DFT results

compound, symmetry, case, method, remark, result, experimental value
BaSe₂ (barium selenide), "C2/c, No. 15", -, HSE06+SOC, -, "S (undoped, 900 K) -767 uV/K", -
alpha-Al₂O₃, -, carbon replacing aluminum next to silicon replacing aluminum, DFT-HSE06, C_Al–Si_Al(-4) can rearrange into a lower defect; C_Al–Si_Al(-4) has rearranged away from the named sites; the host may rearrange around C_Al–Si_Al(-4); C_Al–Si_Al(-4) may not be converged; shallow levels aren't counted, most negative stable charge state -4 e, -
Ta19C20, P4/m, -, DFT-r2SCAN, -, mass density 13.83 g/cm3; E_coh per atom 8.36 eV per atom; total DOS at the Fermi energy 0.248 per eV per atom, -
F4 Mg1 O4 V3, "Pm, No. 6", -, r2SCAN+U, -, energy above the hull (EAH) 87 meV per atom; mass density 3.77 g/cm3, -
InGa6N7, I-4m2, -, DFT-HSE06, -, ΔH_f -0.44 eV per atom, -
TlAcTiS₄ (thallium actinium titanium sulfide), "P2₁/m, No. 11", -, r2SCAN+rVV10, -, principal component of the electric field gradient at the thallium site 3.11 ×10²¹ V/m²; Tl quadrupolar asymmetry parameter η_Q 0.36; principal component of the electric field gradient at the actinium site 17.9 ×10²¹ V/m²; Ac quadrupolar asymmetry parameter η_Q 0.51; principal component of the electric field gradient at the titanium site -3.50 ×10²¹ V/m²; Ti quadrupolar asymmetry parameter η_Q 0.04, -
Cs₂MgCrH₆ (cesium magnesium chromium hydride), "P3̄m1, No. 164", -, DFT-r2SCAN, -, Voigt–Reuss–Hill shear modulus 11.83 GPa; Young's modulus (Voigt–Reuss–Hill average) 29.71 GPa; elastic stiffness coefficient c11 32.23 GPa; elastic stiffness coefficient c12 13.37 GPa; elastic stiffness coefficient c13 1.26 GPa; elastic stiffness coefficient c33 98.50 GPa, -
O19 Ta6 Te2, "P6₃/m, No. 176", "antimony replacing tellurium, in the growth that favours it most", r2SCAN+rVV10 with HSE06 band edges, -, formation energy at the VBM for charge state +3 -4.21 eV; formation energy at the VBM for charge state +2 -1.78 eV; formation energy at the VBM for charge state +1 -1.07 eV; formation energy at the VBM for charge state 0 1.34 eV; formation energy at the VBM for charge state -1 3.14 eV, -
Mg-Pt compound Mg₃Pt, "P6₃/mmc, No. 194", -, DFT-r2SCAN, -, mean atoms-in-molecules (AIM) basin volume for Mg 7.3 Å^3; mean atoms-in-molecules (AIM) basin volume for Pt 53.9 Å^3, -
BaSrPd2Ga2Sn4, Amm2, -, DFT-r2SCAN, -, V/N 24.8 Å^3/atom, -
Li₂CoCl₄ (lithium cobalt chloride), "P2/m, No. 10", -, r2SCAN+U, -, energy separation to the next valence band of the same spin 0.05 eV, -
Ag-Au-Sn compound Ag₄Au₃Sn, "Immm, No. 71", -, DFT-r2SCAN, -, Ag 4d PDOS per atom integrated over occupied states 9.9; band center ε_4d − E_F of occupied Ag states -4.78 eV; Au 5d PDOS per atom integrated over occupied states 9.8; band center ε_5d − E_F of occupied Au states -4.43 eV; Sn 5s PDOS per atom integrated over occupied states 1.7; band center ε_5s − E_F of occupied Sn states -7.37 eV, -
Y-Rh-Ga compound Y₄Rh₃Ga, "Pmm2, No. 25", -, DFT-r2SCAN, -, ρλ along the worst axis 43.0 ×10⁻¹⁶ Ω m², -
In2AsSb, I-42d, "(110) surface, 6.7 Å film", DFT-r2SCAN, -, surface EA 4.40 eV, -
Al6 As6 Ga1 N1, "Cm, No. 8", -, MACE-MPA-0 (machine-learned potential), -, lowest zone-centre optic mode frequency (negative when imaginary) 68.26 cm⁻¹, -
CuTe (001)/ZrGeTe₄ (010), -, -, r2SCAN+rVV10 with HSE06 band edges, this method failed a lab check: a barrier's change between two metals on one substrate, barrier height Φ_Bn 0.599 eV; barrier height Φ_Bp 0.0393 eV, -
HfTiGe₄ (hafnium titanium germanide), "Amm2, No. 38", -, DFT-r2SCAN, -, mean net atomic charge of Hf from Bader analysis 1.51 e; mean net atomic charge of Ti from Bader analysis 1.31 e; mean net atomic charge of Ge from Bader analysis -0.71 e, -
Mn₅(SO₃)₂(SO₄)(OH)₄·2H₂O, "P2₁/m, No. 11", -, r2SCAN+U, -, Curie–Weiss θ -52 K, -
HfVO₄ (hafnium vanadium oxide), "P2/c, No. 13", at 300 K, r2SCAN+U, -, κ_lat (a axis) 9.2 W/m-K; b-axis lattice thermal conductivity 5.9 W/m-K; lattice thermal conductivity along the c axis 9.3 W/m-K, -
Al3 In1 N2 P2, "P3m1, No. 156", -, HISS, -, calculated E_g (direct) 0.887 eV; hole conductivity effective mass (directional harmonic mean) 0.420 m0; Voigt–Reuss–Hill shear modulus 61.73 GPa; Young's modulus (Voigt–Reuss–Hill average) 159.1 GPa; elastic stiffness coefficient c11 203.7 GPa; elastic stiffness coefficient c12 84.23 GPa, -
O'3-NaNiO₂, "C2/m, No. 12", -, r2SCAN+U, -, bulk modulus B 126 GPa, "bulk modulus = 119.6 GPa (monoclinic Jahn-Teller distorted layered, 290 K, high-pressure neutron powder diffraction)"
Ba₃Mn₂TaO₉ (barium manganese tantalum oxide), "C2/m, No. 12", -, r2SCAN+U, -, absolute local spin moment on Mn including SOC 3.09 μB, -
Y2Mn2Ga2B, C2/m, -0.5% biaxial strain in the (100) plane, DFT-HSE06, -, calculated band gap 0.00 eV, -
CdBeO₂ (cadmium beryllium oxide), "I4̄2d, No. 122", -, DFT-HSE06, -, calculated band gap 2.91 eV, -